Formula	Symmetry	System	Theory	Remark	Result	expt.
thallium terbium telluride (TlTbTe2)	R-3m, No. 166	valence-band holes	HSE06	-	(PF/τ)_max (300 K) 1.8 ×10¹⁰ W/(m K² s); (PF/τ)_max (600 K) 5.1 ×10¹⁰ W/(m K² s); (PF/τ)_max (900 K) 9.4 ×10¹⁰ W/(m K² s)	-
Mg-Pd-Au compound MgPd3Au12	P4/mmm, No. 123	-	r2SCAN	-	Pd 4d partial density of states at the Fermi level per eV per Pd atom 0.24; Au 5d partial density of states at the Fermi level per eV per Au atom 0.12	-
sodium zinc sulfide (Na2ZnS2)	Ibam, No. 72	-	r2SCAN	without LO-TO splitting	highest optical phonon frequency at Γ 320 cm^-1	-
francium thallium iodide (FrTlI2)	R-3m, No. 166	-	r2SCAN+rVV10	-	atomic volume 50.1 Å3/atom	-
iron osmium chloride (Fe2OsCl8)	P1, No. 1	-	r2SCAN+U+rVV10	-	me* (3° from [001]) 2.3 m_e; effective electron mass at 5° to the a* axis 6.7 m_e; effective electron mass at 7° to the b* axis 31 m_e	-
Fe-Ni-Pt compound Fe2NiPt6	Fmmm, No. 69	-	r2SCAN	-	shortest Fe–Pt bond length 2.58 Å; shortest Ni–Pt bond length 2.62 Å	-
hafnium vanadium germanide (HfVGe)	P4/nmm, No. 129	neutral Ge vacancy (Vac_Ge), in the germanium-rich limit	r2SCAN	-	unrelaxed defect formation energy 4.31 eV; total moment difference (final − initial) 0.0 μB	-
alpha-alumina	R-3c, No. 167	Cl replacing O complexed with an O interstitial (Cl_O–O_i)	HSE06	-	metastable (4+/3+) thermodynamic transition level above the valence band edge 0.03 eV; metastable (4+/3+) thermodynamic transition level below the conduction band edge 8.08 eV; metastable (1+/0) thermodynamic transition level above the valence band edge 4.23 eV; metastable (1+/0) thermodynamic transition level below the conduction band edge 3.88 eV; metastable (0/1-) thermodynamic transition level above the valence band edge 3.44 eV; metastable (0/1-) thermodynamic transition level below the conduction band edge 4.66 eV	-
MgZr4Ru5	P4/mmm	-	r2SCAN	-	shortest Zr–Ru bond length 2.72 Å; shortest Mg–Ru bond length 2.80 Å	-
Ni5PdIn2	I4/mmm	-	r2SCAN	-	theoretical E_gap 0.00 eV	-
C4H10N8O8	P21/c, No. 14	-	HSE06	-	theoretical direct gap Eg^dir 4.75 eV; theoretical band gap in the presence of spin-orbit coupling 4.75 eV	-
Ba3STe2	P-3m1, No. 164	-	PBEsol	-	hole effective mass (harmonic mean over directions) 0.436 m_e	-
ZnCd5SSe5	R3, No. 146	-	TASK	-	theoretical direct band gap 2.254 eV	-
Ba-Au-Sn compound BaAuSn	P63/mmc, No. 194	-	SG4	-	atomic volume 30.6 Å3/atom	-
yttrium magnesium germanide (YMgGe)	I4/mmm, No. 139	-	r2SCAN	-	electric field gradient Vzz at Y 2.32 ×10²¹ V/m²; yttrium electric field gradient (EFG) asymmetry parameter 0.00; electric field gradient Vzz at Mg 0.46 ×10²¹ V/m²; magnesium electric field gradient (EFG) asymmetry parameter 0.28; magnitude of CQ(Mg) 2.22 MHz; highest nuclear quadrupole resonance frequency of magnesium 0.656 MHz	-
cuprous oxide (Cu2O)	Cmcm, No. 63	(021)-oriented surface, half a plane of Cu termination above Cu and O, from the bulk band edges	HSE06	-	valence band maximum below the vacuum level 5.64 eV	Cu2O (Pn-3m): surface ionisation energy = 5.15 eV (photoemission threshold)
Pd2Pt3Zn2	C2/m	-	r2SCAN	-	volume-normalised absorption cross-section of a small spherical particle in water over 400–700 nm 17 μm²/μm³; volume-normalised absorption cross-section of a small spherical particle in water over 700–1350 nm 3.3 μm²/μm³	-
Lu-Pd-Ga compound LuPdGa	P-62m, No. 189	-	r2SCAN	-	shear modulus 50 GPa; Young's modulus 131 GPa	-
zinc germanium arsenide (ZnGeAs2)	Pmc21, No. 26	-	r2SCAN+rVV10	-	atomic volume 22.3 Å3/atom	ZnGeAs2 (I-42d): volume = 22.40 Å³/atom (diffraction)
ordered MnCo2Sn0.75Si0.25	R-3m, No. 166	-	r2SCAN	-	ΔEf -0.22 eV atom⁻¹	-
gadolinium scandium sulfide (GdScS3)	Pnma, No. 62	-	r2SCAN	the magnetic order is undecided	magnetic moment 0.00 μ_B/atom	-
InS(100) with a SiGe(110) overlayer	-	-	r2SCAN+rVV10	-	ideal work of separation 1.23 J/m^2; minimum interfacial distance 2.21 Å; interface dipole potential step ΔV -0.63 eV	-
Ba2GeTe2Se2	P21/m, No. 11	T/K = 300	r2SCAN+rVV10	-	ω at 50% κph accumulation (100 nm grains) 31 cm^-1; ω at 90% κph accumulation (100 nm grains) 88 cm^-1	-
AlSe	Immm	-	PBEsol	-	atomic volume 19.7 Å3/atom	-
copper tin chloride (Cu2SnCl6)	R-3, No. 148	-	vdW-DF-cx	without LO-TO splitting	highest optical phonon frequency at Γ 280 cm^-1	-
In6AsO12	R-3, No. 148	-	r2SCAN	without LO-TO splitting	highest optical phonon frequency at Γ 669 cm^-1	-
rubidium thallium iron oxide (Rb2TlFeO4)	I-4, No. 82	-	r2SCAN+U shifted to the HSE06 gap	-	refractive index extrapolated to infinite wavelength 1.94; optical dielectric constant 3.77; refractive index at 589 nm 2.06; zero-frequency electronic birefringence Δn(0) 0.092; double refraction for 589 nm light 0.081; photon energy at which the direct absorption coefficient reaches 1 μm⁻¹ 2.73 eV	-
zinc hexafluorotitanate (ZnTiF6)	R-3, No. 148	Li replacing Zn (Li_Zn), under the most favorable growth conditions for the defect	r2SCAN with HSE06 band edges	further charges may be stable	energy of formation for net charge +1 with the electron chemical potential at the VBM 1.51 eV; energy of formation for net charge 0 with the electron chemical potential at the VBM 1.22 eV; energy of formation for net charge -1 with the electron chemical potential at the VBM 3.00 eV	-
15R-zinc sulfide	-	S antisite on the Zn site (S_Zn), Wyckoff site 3a, x = 0, y = 0, z = 0	r2SCAN with HSE06 band edges	-	zero-phonon transition energy for hole capture by the q = -1 defect 2.00 eV; Franck-Condon shift dFC for capture of a hole by a center of charge -1 0.88 eV; mean phonon energy ħω for hole capture at q = -1 21 meV; lower-bound Huang-Rhys factor for capture of a hole by the defect with charge -1 42.2; classical activation energy for non-radiative capture of a hole by the defect with charge -1 0.36 eV; emission peak energy for radiative hole capture in charge state -1 1.12 eV	-
IGZO (InGaZnO4)	P2/m, No. 10	Si replacing Ga complexed with a Zn vacancy (Si_Ga–V_Zn), chemically ordered alloy	HSE06	-	net spin moment at charge -1 0 μB	-
Ti2V4Ga3N3	C2/c	-	r2SCAN	-	mean Bader basin volume V_Bader of Ti 9.4 Å3; mean Bader basin volume V_Bader of V 9.8 Å3; mean Bader basin volume V_Bader of Ga 18.9 Å3; mean Bader basin volume V_Bader of N 10.2 Å3	-
NiAl(110)/Ti-terminated 312 MAX-structured Ti3SiC2(0001) stack	-	-	r2SCAN+rVV10	-	ideal work of separation 4.10 J/m^2; effective work of adhesion min(W_sep, 2γ_metal) 4.00 J/m^2; wetting angle θ 0 degrees; interface distance d_int 2.30 Å	-